In2AlF9 [P321] by DFT (r2SCAN) -> calculated bandgap 5.54 eV
LiAlGeSe4 [I-4] by HSEsol -> calculated bandgap 2.71 eV
YCuS2 [P2_1/c, monoclinic] by an optimally tuned hybrid with spin-orbit coupling -> calculated bandgap 2.51 eV
InAlAsSb [P3m1, trigonal] by DFT (PBE) -> calculated bandgap 0.00 eV
Ge4Bi3SbTe10 [Pm, monoclinic] by r2SCAN0 (remark: doubtful) -> calculated bandgap 1.40 eV
TiSiSe [P4/nmm] by DFT (r2SCAN) (remark: doubtful: it relaxed to a cell whose proportions differ from the given one's by over 8%) -> calculated bandgap 0.00 eV
CsGaO2 [I-42d, tetragonal] by GW (G0W0 from r2SCAN) -> calculated bandgap 5.82 eV
LiMnSb [P6_3mc, hexagonal] by r2SCAN+rVV10 -> calculated bandgap 0.91 eV
HfZrSi2 [Pmm2], on the lattice of HfTiSi2 by AM05 -> calculated bandgap 0.00 eV
SrZrN2 [R-3m, rhombohedral] by HSEsol -> calculated bandgap 1.05 eV
scheelite-type barium molybdate by r2SCANh -> calculated bandgap 5.43 eV [experiment: optical gap 4.3 eV (scheelite, powder, solid-state synthesis at 900 C, crystallite size 154 nm, UV-Vis absorption)]
LuSb2O4Cl [P4/mmm] by hybrid DFT (HSE06) -> calculated bandgap 1.80 eV
KNbS2 [P6_3/mmc, hexagonal] by DFT (r2SCAN) -> calculated bandgap 0.99 eV
BaFe2Ge2 [I4/mmm, tetragonal] by DFT (r2SCAN) -> calculated bandgap 0.00 eV
MgSO4 [R-3c] by hybrid DFT (HSE06) -> calculated bandgap 7.56 eV
(H3O)LiSO4 [R3, rhombohedral] by DFT (r2SCAN) -> calculated bandgap 6.26 eV
SiAs2O5 [I-4, tetragonal] by DFT (r2SCAN) -> calculated bandgap 5.18 eV
PdAu3, (111) slab, thickness ~9 Å, Cu replacing the outermost Au atoms by LDA (VWN) -> calculated bandgap 0.00 eV
cubic germanium telluride [Fm-3m, cubic] by hybrid DFT (HSE06) -> calculated bandgap 0.47 eV [experiment: GeTe (R3m): optical gap 0.8 eV (crystalline, approximate absorption edge, probably Burstein-shifted above the true gap)]
ScHfAsS2 [Fddd, orthorhombic] by hybrid DFT (HSE06) -> calculated bandgap 0.00 eV
CuInI2 [I4/mcm] by hybrid DFT (HSE06) -> calculated bandgap 0.91 eV
InAlP2 [P-4m2, tetragonal], under uniaxial strain of -0.8% in the [110] direction by DFT (PBE) -> calculated bandgap 1.56 eV [experiment: In0.5Al0.5P (zincblende random alloy, F-43m): smallest direct gap 2.6 eV (film, low-temperature optical absorption)]
SnAs2O7 [P2_1/c, monoclinic] by r2SCANh -> calculated bandgap 4.38 eV
PbPdF4 [P4_2/mmc, tetragonal] by DFT (r2SCAN) -> calculated bandgap 0.75 eV
LaRu2P2 [I4/mmm, tetragonal] by DFT (PBEsol) -> calculated bandgap 0.00 eV [experiment: band gap 0 eV (a metal, no gap)]
AgTi2VSe6 [P312, trigonal] by r2SCAN+rVV10 -> calculated bandgap 0.00 eV
rhombohedral potassium niobate by GW (G0W0 from LDA) -> calculated bandgap 3.59 eV
silica [Fdd2, orthorhombic] by DFT (PBE) -> calculated bandgap 5.63 eV [experiment: SiO2 (amorphous): band gap 9.3 eV (photoconductivity)]
YReSi [P-62m, hexagonal] by DFT (r2SCAN) -> calculated bandgap 0.00 eV
WPO4 [Amm2, orthorhombic] by DFT (r2SCAN) -> calculated bandgap 1.02 eV
magnesium antimonide [P-3m1, trigonal] by r2SCAN+rVV10 -> calculated bandgap 0.48 eV [experiment: band gap 0.82 eV (hexagonal)]
zinc-blende magnesium selenide by DFT (PBEsol) -> calculated bandgap 2.52 eV [experiment: band gap 4.05 eV (zinc blende, 300 K)]